Computed values

## GaZnNb (#129)
DFT (r2SCAN) results
Nb 4d orbital occupancy per atom: 4.5
mean energy of the filled niobium 4d states measured from the Fermi level: -2.22 eV
Zn 3d orbital occupancy per atom: 9.9
mean energy of the filled zinc 3d states measured from the Fermi level: -8.07 eV
Ga 4s orbital occupancy per atom: 1.2
mean energy of the filled gallium 4s states measured from the Fermi level: -7.52 eV

## AlHfZr₄N₆ (#12), +1% biaxial strain in (001), no Poisson relaxation
MVS results
D(E) averaged from about 0.4 eV below to about 0.4 eV above EF: 0.251 states/eV per atom

## NaLaCoWO6 (P21), at 600 K
r2SCAN+U results
lattice thermal conductivity κL in the a direction: 1.9 W/(m·K)
κL,b: 2.0 W/(m·K)
κph ∥ c: 1.6 W/(m·K)

## Ag₂ErTbSe₄ (#35), antisite terbium on the erbium sublattice (TbEr), at the chemical potential limit most favorable to the defect
r2SCAN with HSE06 band edges results
defect formation enthalpy with the Fermi energy at midgap: -0.02 eV

## Ni₃Fe₂ (#43)
DFT (r2SCAN) results
Fe 3d orbital occupancy per atom: 6.6
mean energy of the filled iron 3d states measured from the Fermi level: -3.46 eV
Ni 3d orbital occupancy per atom: 8.8
mean energy of the filled nickel 3d states measured from the Fermi level: -2.51 eV

## PuSc₂Tl₃Se₆ (#12)
r2SCAN+rVV10 results
hole eff. mass (5° from ab-plane normal): 7.1 m₀
effective hole mass parallel to b: 14 m₀
mh at 5° to [100]: 24 m₀

## MgHf2C (R3m), (11-20) surface, 6.5 Å film
DFT-PBEsol results
vacuum work function: 3.31 eV

## Sr3GaAl3 (C2/m)
DFT (r2SCAN) results
plasma frequency ωp: 2.92 eV
root mean square (RMS) electron velocity on the Fermi surface: 4.80 ×10⁵ m/s
ρ0λ product: 30.0 ×10⁻¹⁶ Ω m²
minimum unscreened plasma frequency: 1.43 eV
largest principal plasma frequency: 4.36 eV
ρλ product along the best axis: 14.2 ×10⁻¹⁶ Ω m²

## GaAl (#38), cadmium dopant on an aluminum site (CdAl) (next to 8 Al and 2 Ga), 1/15 substitution
PET-OMAD-S (machine-learned potential) results
ΔE_sub: 0.25 eV

## RbSrNbS4 (P21/m)
r2SCAN+rVV10 results
average Bader charge of Rb: 0.84 e
average Bader charge of Sr: 1.56 e
average Bader charge of Nb: 1.90 e
average Bader charge of S: -1.08 e

## Pt₃Ni₃Co₂ (#71)
r2SCAN + spin-orbit coupling results
magnetocrystalline anisotropy energy: 0.44 meV per magnetic atom
anisotropy field: 10 T
κ (magnetic hardness): 2.43
theoretical limit of the magnetic energy product (BH)_max: 149 kJ/m³
spin magnetisation: 0.87 T

## Cu₅RhZr₆ (#65)
DFT (r2SCAN) results
plasma frequency ωp: 3.31 eV
root mean square (RMS) electron velocity on the Fermi surface: 3.13 ×10⁵ m/s
ρ0λ product: 15.4 ×10⁻¹⁶ Ω m²
minimum unscreened plasma frequency: 3.27 eV
largest principal plasma frequency: 3.33 eV
ρλ product along the best axis: 15.0 ×10⁻¹⁶ Ω m²

## Au₈Pd₂Y (#12)
DFT (r2SCAN) results
plasma frequency ωp: 4.39 eV
root mean square (RMS) electron velocity on the Fermi surface: 5.97 ×10⁵ m/s
ρ0λ product: 16.3 ×10⁻¹⁶ Ω m²
minimum unscreened plasma frequency: 4.09 eV
largest principal plasma frequency: 4.59 eV
ρλ product along the best axis: 14.4 ×10⁻¹⁶ Ω m²

## Ni₄TiAs₂ (#136)
DFT (r2SCAN) results
NN Ni–As separation: 2.30 Å
NN Ti–As separation: 2.77 Å

## Mn2AlB2 MAB phase (Cmmm)
HSEsol results
atomic volume: 8.6 Å3/atom
experiment: volume 9.35 Å³/atom (diffraction)

## Ag5SbS4 (Cmc21), electrons
HSE06 + spin-orbit coupling results
thermopower at 300 K for a doping level of 1e+18 cm⁻³: -331 μV/K
thermopower at 300 K for a doping level of 1e+19 cm⁻³: -154 μV/K
thermopower at 300 K for a doping level of 1e+20 cm⁻³: -67 μV/K